DFT results

At the r²SCAN+rVV10 level, Cmcm VB(010) on Fm-3m Pd(100) shows an interfacial work of separation of 4.97 J m⁻², a shortest interatomic distance across the interface of 2.29 angstrom and a work function difference (VB minus Pd) of -1.56 eV.

At the DFT (LDA) level, HfInNaF$_6$ [#149] shows a computed min. direct gap of 4.168 eV.

At the DFT-r2SCAN level, BeLaGe$_2$ [#63] shows a V$_{zz}$ at the La nucleus of 0.72 ×10²¹ V/m², an EFG asymmetry parameter η at the La site of 0.26, a magnitude of C$_Q$(La) of 3.60 MHz, a highest NQR transition frequency for La of 0.766 MHz, a V$_{zz}$ at the Be nucleus of -0.05 ×10²¹ V/m² and an EFG asymmetry parameter η at the Be site of 0.95.

According to r²SCAN+rVV10, SbF$_3$ [#12] has a conduction-band density-of-states effective mass of 1.2 mₑ, an effective conduction band density of states (300 K) of 3.2e+19 cm^-3, a spacing of the two lowest CBs of 1.22 eV, a hole effective mass of 3.6 mₑ, a hole DOS effective mass of 5.4 mₑ and an effective density of states at the valence band edge at 300 K of 3.1e+20 cm^-3.

According to DFT-PBEsol, wurtz-kesterite ZnCu$_2$SiS$_4$ ((001)-plane biaxial strain: +1.5%) has a volume per atom of 17.9 Å³/atom. In the lab, unstrained ZnCu2SiS4 (Pmn21) shows a volume of 18.26 Å³/atom (296 K, diffraction).

According to r²SCAN with spin–orbit coupling, electrons in AuSb2S2 [P21/m] (remark: The undoped crystal's own electrons and holes change the coefficient by 10 μV/K or more up to 10²⁰ per cm³ at 300 K, up to 10²¹ at 600 K and up to 10²¹ at 900 K, and the second set's often at heavier doping and lower temperature too. Those values, of which some even have their sign reversed, hang on the overlap, and on giving electrons and holes the same relaxation time. r2SCAN can close a real gap. HSE06 gives these bands no gap) has a Seebeck coefficient S at T = 900 K and doping concentration 1e+18 cm⁻³ of 6 μV/K, a Seebeck coefficient S at T = 900 K and doping concentration 1e+19 cm⁻³ of 6 μV/K, a Seebeck coefficient S at T = 900 K and doping concentration 1e+20 cm⁻³ of 6 μV/K and a Seebeck coefficient S at T = 900 K and doping concentration 1e+21 cm⁻³ of 4 μV/K.

According to r²SCAN+rVV10 with HSE06 band edges, the orthorhombic Zn$_2$SnO$_4$ (100) [spinel (110)]/half-Heusler TaRuSb (110) heterojunction has a band offset VBM(Zn$_2$SnO$_4$) − VBM(TaRuSb) of -2.03 eV and a band offset CBM(Zn$_2$SnO$_4$) − CBM(TaRuSb) of -0.464 eV.

According to HSE06 with r²SCAN's spin-orbit shift, WSi2N4 on BiBrTe has a computed band gap E$_g$ of BiBrTe of 1.41 eV and a computed band gap E$_g$ of WSi$_2$N$_4$ of 2.73 eV.

At the DFT-r2SCAN level, InNiTi [#194] shows a formation energy from the elements of -0.29 eV atom⁻¹.

According to DFT-r2SCAN, Ti$_3$Sc$_2$RbN$_6$ [#11] has a density ρ of 3.78 g/cm³, an E$_{hull}$ (compound itself excluded from the hull) of 24 meV per atom, a cohesive energy of 6.01 eV atom⁻¹ and an electronic density of states at the Fermi level N(E$_F$) of 0.14 per eV per atom.

At the DFT-r2SCAN level, a Ti substitutional on Ca (11-fold site) in Ca$_3$SiO [#74] (site fraction 1/18) shows a net spin magnetisation per cell of 2 μ_B and a highest spin moment of any atom of 1.253 μ_B.

According to r²SCAN+U+rVV10, VS$_2$O$_8$ [#12] has a magnitude of C$_Q$(S) of 9.29 MHz and a highest NQR transition frequency for S of 4.71 MHz.

At the DFT-r2SCAN level, Ti$_4$C$_3$S [#194] shows a partial DOS of Ti 3d states at E$_F$ per eV and Ti atom of 0.35, a partial DOS of C 2p states at E$_F$ per eV and C atom of 0.030 and a partial DOS of S 3p states at E$_F$ per eV and S atom of 0.026.

According to DFT-r2SCAN, Rh2Ge [Pnma] has a Drude plasma frequency of 3.0 eV, an rms electron speed at E$_F$ of 0.24 ×10⁶ m/s, an ω$_{log}$ of 16 meV, a ħω̄_2 of 18 meV, an EPC constant λ × second moment of the phonon energy ⟨ω²⟩ of 150 meV² and a phonon energy at 50% of the integrated e-ph coupling strength λ of 16 meV.

At the Boltzmann equation in r²SCAN+rVV10, with I's mass set to 35.5 level, CrSI [#59] (temperature: 300, mass of: I, mass: 35.5) shows a mean fractional linewidth ⟨Γ/ω⟩ at T = 300 K from the phonon BTE (r2SCAN, one element assigned a different mass) of 0.68 %, a wave-like tunneling fraction of the lattice thermal conductivity at 300 K from the Boltzmann transport equation in r2SCAN with the mass of one element altered of 0.39 %, a 4-phonon to total scattering rate ratio τ$_{4ph}$⁻¹/τ$_{tot}$⁻¹ for heat-carrying modes with one element's mass rescaled (phonon BTE, r2SCAN, 300 K) of 10.5 % and a mean free path above which phonons carry half of the heat at 300 K (Boltzmann transport equation, r²SCAN, altered mass for one element) of 45.5 nm.

According to DFT-r2SCAN, NbVNiPt [Pmmm] has a dip position in the reflection spectrum of 480 nm and a reflectance at the local minimum of the reflection spectrum of 54 %.

According to DFT-HSE06, VCsPS$_5$ [#2] has a computed smallest valence-to-conduction band separation at the same k-point of 1.59 eV.

At the r²SCAN with HSE06 band edges level, an O substitutional on Se in ullmannite-type IrSbSe (defect formation energy minimized over growth conditions) shows a defect formation enthalpy with the Fermi energy at midgap of 1.59 eV.

At the DFT-r2SCAN level, the (111) surface of B2 MgAg [Pm-3m] shows a work function Φ of 3.78 eV.

At the DFT (LDA) level, the neutral Zn vacancy (next to 2 Ag and 10 Zn) in Zn$_5$Ag [#189] (zinc-rich, 36 atoms/cell) (remark: doubtful: it includes the strain energy of another functional's geometry) shows a defect formation enthalpy ΔH$_f$ of 0.45 eV.

According to DFT-r2SCAN, SnHfFe$_2$ [#225] has a Fermi-level density of states of 0.56 per eV per atom.

At the r²SCAN+rVV10 level, CoAsS [#198] shows a formation energy from the elements of -0.51 eV atom⁻¹.

At the DFT-PBEsol level, Heusler Co$_2$VSi shows an elastic stiffness c12 of 219.3 GPa, an elastic stiffness c44 of 141.3 GPa, a highest spin moment of any atom of 0.997 μ_B and a Poisson's ratio (Hill) of 0.356.

According to DFT-r2SCAN, Al$_3$InAu$_4$Sr$_2$ [#115] has a V$_{zz}$ at the Sr nucleus of 2.18 ×10²¹ V/m², an EFG asymmetry parameter η at the Sr site of 0.15, a magnitude of C$_Q$(Sr) of 16.1 MHz, a highest NQR transition frequency for Sr of 2.68 MHz, a V$_{zz}$ at the In nucleus of -3.31 ×10²¹ V/m² and an EFG asymmetry parameter η at the In site of 0.00.

At the r²SCAN+rVV10 with HSE06 band edges level, P-3m1 La2O3(01-11) on P63/mmc MoTe2(0001), fit 2 shows a band offset VBM(La$_2$O$_3$) − VBM(MoTe$_2$) of -1.02 eV and a band offset CBM(La$_2$O$_3$) − CBM(MoTe$_2$) of 3.05 eV.

At the DFT-r2SCAN level, W$_5$V$_2$ [#12] shows a G-modulus of 119 GPa, an E of 314 GPa, a Poisson coefficient of 0.32, a density ρ of 16 g/cm³, a bulk modulus of 284 GPa and a universal anisotropic index of 0.18.

According to SevenNet-0+D3(BJ) (machine-learned potential), C$_{10}$H$_{12}$P$_2$O$_4$ [#2] (under 1 GPa) has a volume per atom of 9.4 Å³/atom.

According to M11, Hf$_3$TiS$_5$Se$_3$ [#156] has a computed band gap of 5.18 eV.

At the DFT-r2SCAN level, Ag$_5$AtF$_4$ [#12] shows a Fermi-level density of states of 0.017 per eV per atom.

According to DFT-r2SCAN, NdP5 [P21/m] has a minimum P–P interatomic distance of 2.16 angstrom and a shortest Nd–P distance of 3.04 angstrom.

At the r²SCAN+rVV10 level, the 2D heterostructure HfS$_2$/MoTeS shows an interlayer binding energy of 15.6 meV/Å², an interlayer spacing of 3.32 angstrom and an interface dipole barrier of -0.00575 eV.

According to r²SCAN with HSE06 band edges, the S vacancy in BeHgS$_2$ [#122] (defect formation energy minimized over growth conditions) (remark: further charges may be stable) has a defect formation enthalpy with the Fermi energy at midgap of 1.32 eV.